Within r²SCAN, bcc vanadium metal (V) (starting from the R-3m structure) is found to have a mean coefficient of linear thermal expansion at T = 300 K of 8.135 10⁻⁶/K, a Grüneisen coefficient at a temperature of 300 K of 1.559, a Cp (300 K) of 24.65 J/(mol K) and an entropy at 298.15 K of 30.66 J/(mol K). In experiments on it, the linear thermal expansion coefficient is 8.3 10⁻⁶/K (bcc, 273 to 373 K), the Grüneisen parameter is 1.29, the heat capacity is 25.5 J/(mol K) (273 to 373 K, mean over range) and the standard entropy is 29 J/(mol K) (cubic).
Within PBEsol+DMFT, AlRh2W in I4/mmm is found to have a coefficient of the T-linear term in the electronic heat capacity of 11.644 mJ/(mol K²).
Within r²SCAN, Ga4Zn2Y3 in C2/m is found to have an E_above_hull of 24 meV per atom, a cohesive energy per atom of 3.65 eV/atom, a total DOS at the Fermi energy of 0.46 per eV per atom, an unrenormalized Sommerfeld coefficient γ0 of 9.81 mJ/(mol K²) and a ρ_calc of 6.17 g/cm3.
nickel-iron-chromium-silicon-boron glass (60 at.% Ni, 13 at.% Fe, 5 at.% Cr, 10 at.% Si and 12 at.% B) was studied in r²SCAN (remark: a learned potential made the glass), where its S_vib at T = 300 K equals 3.19 k_B per atom and its zero-point energy per atom equals 45.0 meV per atom.
Within r²SCAN, Rh2MnHf in P4/mmm is found to have an E_above_hull of 33 meV per atom, a cohesive energy per atom of 5.91 eV/atom, a total DOS at the Fermi energy of 0.20 per eV per atom, an unrenormalized Sommerfeld coefficient γ0 of 1.92 mJ/(mol K²), a ρ_calc of 11.57 g/cm3 and a spin-orbit-corrected formation energy per atom of -0.797 eV/atom.
Within r²SCAN, Nb6RhIr in Pm-3 is found to have an E_above_hull of 0.0 meV per atom, a cohesive energy per atom of 6.80 eV/atom, a total DOS at the Fermi energy of 0.55 per eV per atom, an unrenormalized Sommerfeld coefficient γ0 of 10.40 mJ/(mol K²), a ρ_calc of 10.37 g/cm3 and a spin-orbit-corrected formation energy per atom of -0.407 eV/atom.
CsSbF6 (caesium hexafluoroantimonate) in R-3 was studied in r²SCAN, where its S_vib(50 K) equals 50.4 J/(mol K), its S_vib(100 K) equals 107.2 J/(mol K), its S_vib(200 K) equals 192.0 J/(mol K), its S_vib(298 K) equals 254.4 J/(mol K), its S_vib(600 K) equals 380.0 J/(mol K) and its S_vib(1000 K) equals 478.4 J/(mol K).
Within r²SCAN, Nb2Se3 in P2_1/m is found to have an E_above_hull of 38 meV per atom, a cohesive energy per atom of 5.09 eV/atom, a total DOS at the Fermi energy of 0.40 per eV per atom, an unrenormalized Sommerfeld coefficient γ0 of 4.70 mJ/(mol K²) and a ρ_calc of 6.80 g/cm3. As measured, Nb2Se3 (P21/m) has a Sommerfeld coefficient of 9.95 mJ/(mol K²) (by relaxation calorimetry, on a flux-grown single crystal) and a density of 7.012 g/cm³ (Mo2S3 type, X-ray density, X-ray diffraction).
La5Au4In in P4/mmm was studied in r²SCAN, where its E_above_hull equals 56 meV per atom, its cohesive energy per atom equals 4.37 eV/atom, its total DOS at the Fermi energy equals 0.72 per eV per atom, its unrenormalized Sommerfeld coefficient γ0 equals 16.9 mJ/(mol K²), its ρ_calc equals 9.60 g/cm3 and its spin-orbit-corrected formation energy per atom equals -0.810 eV/atom.
Within r²SCAN, Ni2Rh5Ir2 in P-1 is found to have an E_above_hull of 35 meV per atom, a cohesive energy per atom of 5.62 eV/atom, a total DOS at the Fermi energy of 1.20 per eV per atom, an unrenormalized Sommerfeld coefficient γ0 of 25.38 mJ/(mol K²), a ρ_calc of 14.18 g/cm3 and a spin-orbit-corrected formation energy per atom of 0.008 eV/atom.
Within PBEsol+DMFT, Mn5Cr in Amm2 is found to have a coefficient of the T-linear term in the electronic heat capacity of 31.674 mJ/(mol K²).
Ir5Mg2B2P in P4/mbm was studied in r²SCAN, where its E_above_hull equals 8 meV per atom, its cohesive energy per atom equals 6.01 eV/atom, its total DOS at the Fermi energy equals 0.27 per eV per atom, its unrenormalized Sommerfeld coefficient γ0 equals 6.4 mJ/(mol K²), its ρ_calc equals 13.99 g/cm3 and its spin-orbit-corrected formation energy per atom equals -0.502 eV/atom.
Ca3PtSn3Bi2 in P-62m was studied in r²SCAN+rVV10, where its E_above_hull equals 71 meV per atom, its cohesive energy per atom equals 3.84 eV/atom, its total DOS at the Fermi energy equals 0.40 per eV per atom, its unrenormalized Sommerfeld coefficient γ0 equals 8.55 mJ/(mol K²), its ρ_calc equals 7.32 g/cm3 and its spin-orbit-corrected formation energy per atom equals -0.693 eV/atom.
CuLaTeS in P2_1/c was studied in r²SCAN, where its molar heat capacity at constant volume at 50 K equals 40.0 J/(mol K), its molar heat capacity at constant volume at 100 K equals 71.6 J/(mol K), its molar heat capacity at constant volume at 200 K equals 90.4 J/(mol K), its molar heat capacity at constant volume at 298 K equals 95.2 J/(mol K), its molar heat capacity at constant volume at 600 K equals 98.8 J/(mol K) and its molar heat capacity at constant volume at 1000 K equals 99.2 J/(mol K).
Within r²SCAN, HfIrGa2 in Cmcm is found to have an E_above_hull of 49 meV per atom, a cohesive energy per atom of 5.49 eV/atom, a total DOS at the Fermi energy of 0.34 per eV per atom, an unrenormalized Sommerfeld coefficient γ0 of 3.24 mJ/(mol K²), a ρ_calc of 12.93 g/cm3 and a spin-orbit-corrected formation energy per atom of -0.698 eV/atom.
Within PBEsol+DMFT, GaCo3Mg2 in R-3m ((0001) in-plane biaxial strain of +2%, no out-of-plane cell relaxation) is found to have a coefficient of the T-linear term in the electronic heat capacity of 103.26 mJ/(mol K²).
Within PBEsol+DMFT, Zn2NiCo in I4/mmm is found to have a coefficient of the T-linear term in the electronic heat capacity of 9.296 mJ/(mol K²).
AlCo6Sc12 in Im-3 was studied in r²SCAN, where its E_above_hull equals 55 meV per atom, its cohesive energy per atom equals 4.42 eV/atom, its total DOS at the Fermi energy equals 0.68 per eV per atom, its unrenormalized Sommerfeld coefficient γ0 equals 30.4 mJ/(mol K²) and its ρ_calc equals 4.25 g/cm3.
Within r²SCAN, Pt4Ca2LiSi3 in P-4m2 is found to have an E_above_hull of 0.0 meV per atom, a cohesive energy per atom of 5.26 eV/atom, a total DOS at the Fermi energy of 0.50 per eV per atom, an unrenormalized Sommerfeld coefficient γ0 of 11.8 mJ/(mol K²), a ρ_calc of 9.13 g/cm3 and a spin-orbit-corrected formation energy per atom of -0.989 eV/atom.
Within r²SCAN+rVV10, Cd2Ba2Sb3 in C2/m is found to have a molar heat capacity at constant volume at 50 K of 101.5 J/(mol K), a molar heat capacity at constant volume at 100 K of 149.1 J/(mol K), a molar heat capacity at constant volume at 200 K of 167.3 J/(mol K), a molar heat capacity at constant volume at 298 K of 171.5 J/(mol K), a molar heat capacity at constant volume at 600 K of 173.6 J/(mol K) and a molar heat capacity at constant volume at 1000 K of 174.3 J/(mol K).
Within r²SCAN+DMFT at 600 K with a fixed double counting, IrReTi2 in Cmcm is found to have a DMFT magnetic-ion character of the band-edge states (lesser of the two edge values, 0 if there is no gap or a broad band defines it) of 0.00 % and an electronic heat capacity coefficient by DMFT of 1.6 mJ/(mol K²).
Within PBEsol+DMFT, RuTa5 in C2/m (-3% uniaxial strain parallel to [010]) is found to have a coefficient of the T-linear term in the electronic heat capacity of 10.056 mJ/(mol K²).
Within r²SCAN, BiPd2Zr2 in P4/mbm is found to have an E_above_hull of 108 meV per atom, a cohesive energy per atom of 4.95 eV/atom, a total DOS at the Fermi energy of 0.45 per eV per atom, an unrenormalized Sommerfeld coefficient γ0 of 5.30 mJ/(mol K²), a ρ_calc of 9.94 g/cm3 and a spin-orbit-corrected formation energy per atom of -0.544 eV/atom.
Within r²SCAN, Sr4Au5Ge2 in P2/m is found to have an E_above_hull of 89 meV per atom, a cohesive energy per atom of 3.60 eV/atom, a total DOS at the Fermi energy of 0.39 per eV per atom, an unrenormalized Sommerfeld coefficient γ0 of 10.1 mJ/(mol K²), a ρ_calc of 8.66 g/cm3 and a spin-orbit-corrected formation energy per atom of -0.687 eV/atom.